Computed values

Calculations on Ba2SiS8O28 (space group P21/c) with r2SCAN yield a volume per atom of 16 Å^3/atom. Calculations on monoclinic RhSi (space group P2₁/c) with r2SCAN0 yield a volume per atom of 13 Å^3/atom. In the lab, it shows a volume of 13.04 Å³/atom (diffraction). With PET-MAD-S 1.6 (machine-learned potential), we obtain for monoclinic Rb₂LuSbTe₄ (space group P2/m) a volume per atom of 37 Å^3/atom. With r2SCAN+U, we obtain for a randomly mixed alloy of SrRu₀.₇₅V₀.₂₅O₃ (space group Pm3̄m) a volume per atom of 12 Å^3/atom. Calculations on tetragonal Ca₄Sn₄Te₇Se (space group I4mm) with r2SCAN+rVV10 yield a volume per atom of 31 Å^3/atom. Calculations on hexagonal Mg₃NiSb (space group P6₃/m) with r2SCAN+rVV10 yield a volume per atom of 21 Å^3/atom. With PBEsol, we obtain for KScTe2 (space group R-3m) a volume per atom of 31 Å^3/atom. With r2SCAN, we obtain for monoclinic Zr₂Fe₇ (space group C2/m) a volume per atom of 14 Å^3/atom.